First-principles data

Q: What does r2SCAN+U give for AgMgCrCl6 (P-31c, No. 163)?
A: The electron band mass is 4.20 m_e.

Q: What does PBEsol give for MgBi2O6 (P-31m, No. 162)?
A: The polycrystalline shear modulus in the Voigt-Reuss-Hill approximation is 46.98 GPa, the E_Hill is 122.5 GPa, the elastic constant C11 is 213.1 GPa, the elastic constant C12 is 113.4 GPa, the elastic constant C13 is 62.25 GPa and the elastic constant C33 is 110.7 GPa.

Task: estimate the r2SCAN+rVV10 result for K3SbTe4 (I-43m, No. 217).
Answer: magnetization M 0.00 μ_B/atom

Task: estimate the r2SCAN+SOC result for the (100) surface of SrRhGa3 (I4mm) (13.0 Å film) (remark: doubtful: the cell's symmetry or starting geometry may have kept it from a lower structure).
Answer: DOS within ~0.2 eV of E_F 0.517 states/eV per atom

Q: What does r2SCAN with HSE06 band edges give for Cl on O's site in M'-YTaO4 (P2/c) (site 4g at 0.25 0.08 0.6)?
A: The (+1/0) CTL above the VBM is 4.77 eV, the (+1/0) CTL below the CBM is 0.90 eV, the (0/-1) CTL above the VBM is 4.92 eV and the (0/-1) CTL below the CBM is 0.76 eV.

Task: estimate the r2SCAN+rVV10 result for the CaSnP (100) surface (P4/nmm, No. 129) (CaSnP termination above CaSnP).
Answer: surface relaxation Δz of the outer Ca atoms (relative to the slab center, outward positive) -0.26 angstrom, surface relaxation Δz of the outer Sn atoms (relative to the slab center, outward positive) 0.06 angstrom and surface relaxation Δz of the outer P atoms (relative to the slab center, outward positive) -0.03 angstrom

Task: estimate the r2SCAN result for Ti2Ge (P4/nmm, No. 129).
Answer: 11 component of the elastic stiffness tensor in Voigt notation 158 GPa, 12 component of the elastic stiffness tensor in Voigt notation 130 GPa, 13 component of the elastic stiffness tensor in Voigt notation 77.5 GPa, 33 component of the elastic stiffness tensor in Voigt notation 296 GPa, 44 component of the elastic stiffness tensor in Voigt notation 73.0 GPa and 66 component of the elastic stiffness tensor in Voigt notation 117 GPa

Q: What does r2SCAN give for CrTiNbSe4 (Cm)?
A: The ΔE_f is -0.98 eV atom⁻¹.

Task: estimate the r2SCAN + SOC result for p-type conduction in InMo3Se3 (P63/m, No. 176) (remark: The undoped crystal's own electrons and holes change the coefficient by 10 μV/K or more up to 10²⁰ per cm³ at 300 K, up to 10²⁰ at 600 K and up to 10²⁰ at 900 K, and the second set's often at heavier doping and lower temperature too. Those values, of which some even have their sign reversed, hang on the overlap, and on giving electrons and holes the same relaxation time. r2SCAN can close a real gap. HSE06 gives these bands no gap).
Answer: S at carrier concentration 1e+21 cm⁻³ and T = 300 K -13 μV K⁻¹

Q: What does r2SCAN give for Y6In2O (Fm-3m, No. 225)?
A: The reflectivity at 450 nm is 43 %, the reflectivity at 550 nm is 54 %, the reflectivity at 633 nm is 53 % and the reflectivity at 650 nm is 53 %.

Task: estimate the PBEsol result for SiWCN (P3m1, No. 156).
Answer: orientationally averaged ρλ figure of merit 10.59 10⁻¹⁶ Ω m², basal-plane ρλ 8.957 10⁻¹⁶ Ω m², ρ_0λ along c 16.68 10⁻¹⁶ Ω m², Poisson's ratio (Hill) 0.293, longitudinal acoustic velocity (polycrystalline average) 6.843 km/s and aggregate shear-wave velocity V_S 3.705 km/s

Task: estimate the r2SCAN+U+rVV10 result for Li2NiCl5 (Cmcm, No. 63).
Answer: ΔE_f -1.30 eV atom⁻¹

Q: What does r2SCAN give for a-HfO2 with a zirconium nitride metal gate (remark: a learned potential made the glass)?
A: The vacuum work function of the electrode cleaved from the insulator is 3.19 eV and the unrelaxed work of separation is 3.06 J/m2.

Experiment gives C6H4AgN5 (P-1) a volume of 11.02 Å³/atom (298 K, diffraction).
Task: estimate the r2SCAN+rVV10 result for C6H4AgN5 (P-1).
Answer: average volume per atom 10.3 Å3/atom

Q: What does PBEsol give for CdIn2PbAs4 (I-42m)?
A: The lowest q = 0 optical phonon frequency ν_opt (minus sign if imaginary) is 41.26 cm-1, the average lattice thermal conductivity at 300 K is 9.712 W/mK, the lattice thermal conductivity perpendicular to the c axis at 300 K is 9.650 W/mK, the c-axis phonon thermal conductivity κ_ph at T = 300 K is 9.836 W/mK and the directionally averaged lattice thermal conductivity at 300 K without isotope scattering is 9.780 W/mK.

Task: estimate the r2SCAN+rVV10 result for TlAgMgCl6 (P-31c).
Answer: ΔE_f -1.31 eV atom⁻¹